First-principles data

Task: estimate the PET-OMAD-S (machine-learned potential) result for SnGe$_{3}$SeTe$_{3}$ (R3m) (remark: without LO-TO splitting).
Answer: highest phonon wavenumber at q = 0 (without LO–TO splitting) 169 1/cm

Task: estimate the DFT (LDA) result for Pt substituting for Au (14-fold site) in Ca4Au3Sb (I4/mmm) (1 in 12) (remark: doubtful).
Answer: D(E) averaged from about 0.4 eV below to about 0.4 eV above E$_{F}$ 0.461 states/eV per atom

Task: estimate the PET-OMAD-S (machine-learned potential) result for Zr$_{2}$MoGe$_{2}$ (P4/mbm).
Answer: lowest zone-centre optic mode frequency (negative when imaginary) 93.85 1/cm

Q: What does r2SCAN+rVV10 give for amorphous In-Mg-O (cation ratio In:Mg = 72:28) (remark: a learned potential made the glass)?
A: The mass density is 6.060 g cm⁻³, the Young modulus is 111.919 GPa, the average cation coordination is 5.356, the mean bond length ⟨d⟩ is 2.125 Å and the energy of formation ΔE$_{f}$ is -2.032 eV/atom.

Experiment gives MgAg (Pm-3m) a volume of 18.16 Å³/atom (diffraction).
Task: estimate the PBE0 result for B2 MgAg (Pm-3m).
Answer: atomic volume 18.4 A^3/atom

Q: What does r2SCAN+U give for rhombohedral RbNa2UBr6 (R3, #146)?
A: The average volume of rubidium atoms by Bader partitioning is 29.6 Å^3, the average volume of sodium atoms by Bader partitioning is 10.0 Å^3, the average volume of uranium atoms by Bader partitioning is 23.6 Å^3 and the average volume of bromine atoms by Bader partitioning is 45.0 Å^3.

Task: estimate the DFT-r2SCAN result for Y$_{3}$NbPd$_{12}$ (P4/mmm).
Answer: ρ × λ (worst axis) 38.6 ×10⁻¹⁶ Ω m²

Q: What does r2SCAN+rVV10 give for C$_{18}$H$_{13}$N$_{5}$ (P$\bar{1}$)?
A: The calculated VBM–CBM gap is 0.88 eV.

Q: What does r2SCAN + spin-orbit coupling give for conduction-band electrons in CaBe$_{2}$P$_{2}$ (P$\bar{3}$m1) (remark: The undoped crystal's own electrons and holes change the coefficient by 10 μV/K or more up to 10¹⁸ per cm³ at 900 K, and the second set's often at heavier doping and lower temperature too. Those values hang on the gap, and on giving electrons and holes the same relaxation time. r2SCAN usually makes a gap too narrow. HSE06 gives these bands a gap of 1.36 eV)?
A: The S (300 K, doping 1e+18 cm⁻³) is -611 uV/K, the S (300 K, doping 1e+19 cm⁻³) is -413 uV/K, the S (300 K, doping 1e+20 cm⁻³) is -219 uV/K and the S (300 K, doping 1e+21 cm⁻³) is -58 uV/K.

Q: What does r2SCAN+rVV10 and r2SCAN give for HgCdS$_{2}$ (I$\bar{4}$2d)?
A: The frequency of the most intense IR-active phonon is 205 1/cm, the intensity of the strongest infrared line is 869 km/mol, the combined IR intensity of all vibrational modes is 1369 km/mol and the highest polar longitudinal optical phonon frequency is 294 1/cm.

Task: estimate the DFT-r2SCAN result for TiCoIr2 (P4/mmm).
Answer: titanium electric field gradient (V$_{zz}$) -1.25 ×10²¹ V/m², Ti-site field-gradient asymmetry parameter 0.00, Ti NQCC (absolute value) 7.47 MHz, max. NQR freq. (Ti) 1.60 MHz, cobalt electric field gradient (V$_{zz}$) -2.94 ×10²¹ V/m² and Co-site field-gradient asymmetry parameter 0.00

Q: What does DFT-r2SCAN give for Sr2Au4Ge3Sb (P-4m2)?
A: The width of the photon-energy range with hyperbolic dispersion is 0.00 eV and the average interband ε₂ between 800 and 2500 nm is 34.

Q: What does HSE06+D3(BJ) give for V2Pt3S4Se6 (P3m1) (+0.75% biaxial strain in the (0001) plane)?
A: The total magnetic moment per atom is 0.14 μ_B/atom.

Q: What does r2SCAN+rVV10 give for the (010) surface of GaAl2Sb3 (Pmn21)?
A: The E$_{vac}$ − E$_{VBM}$ is 5.04 eV.

Q: What does r2SCAN+rVV10 give for CaLaY$_{2}$As$_{4}$ (P2/m)?
A: The color coordinate L* is 59, the CIELAB a* is 2, the b* value is -1 and the CIE 1976 a,b chroma is 2.

Q: What does DFT-r2SCAN give for AuSiP (R3m) (at 600 K)?
A: The cubic anharmonicity of the forces at classical thermal amplitudes as a percentage of the harmonic term is 22, the percent of heat-carrying phonon scattering due to four-phonon processes is 34 and the coherences' conductivity κ$_{C}$ as a percentage of total lattice thermal conductivity is 1.

Q: What does DFT-r2SCAN give for Ca$_{13}$Rh$_{2}$ (P$\bar{1}$)?
A: The intraband plasma frequency is 2.67 eV, the Fermi-surface rms average of v$_{F}$ is 3.43 ×10⁵ m/s, the product of electrical resistivity ρ and carrier mean free path λ is 25.7 ×10⁻¹⁶ Ω m², the minimum plasma energy ħω_p is 2.49 eV, the maximum plasma frequency is 2.85 eV and the ρ$_{0λ}$ along the best axis is 24.0 ×10⁻¹⁶ Ω m².

Q: What does DFT-r2SCAN give for V$_{5}$CP$_{2}$ (Pbam)?
A: The density of states at the Fermi energy is 0.68 per eV per atom.

Q: What does DFT-HSE06 give for Li4SrAs2 (R-3m)?
A: The calculated VBM–CBM gap is 1.48 eV.

Q: What does DFT-r2SCAN give for LuScCoSi$_{2}$ (C2/m)?
A: The mean net atomic charge of Lu from Bader analysis is 1.46 e, the mean net atomic charge of Sc from Bader analysis is 1.54 e, the mean net atomic charge of Co from Bader analysis is -0.78 e and the mean net atomic charge of Si from Bader analysis is -1.11 e.

Task: estimate the DFT-HSE06 result for Co2PdTa4S12 (C2/m).
Answer: calculated monolayer bandgap E$_{g}$ 0.54 eV

Q: What does DFT-r2SCAN give for tetragonal RuSbO4 (I41md, #109)?
A: The one-dimensional rms displacement of Ru atoms at 0 K is 0.028 Å, the one-dimensional rms displacement of Sb atoms at 0 K is 0.028 Å and the one-dimensional rms displacement of O atoms at 0 K is 0.052 Å.

Task: estimate the DFT-r2SCAN result for Sc$_{5}$MgAl$_{6}$ (Immm).
Answer: optical dielectric constant (real part, 633 nm) -0.59 and absorptive part ε$_{2}$ of the complex permittivity for 633 nm light 28

Q: What does r2SCAN+rVV10 give for Sr$_{6}$Ge$_{2}$NF (Fm$\bar{3}$m)?
A: The ΔE$_{hull}$ is 5 meV atom⁻¹, the cohesive energy is 3.79 eV/atom and the ρ is 4.44 g cm⁻³.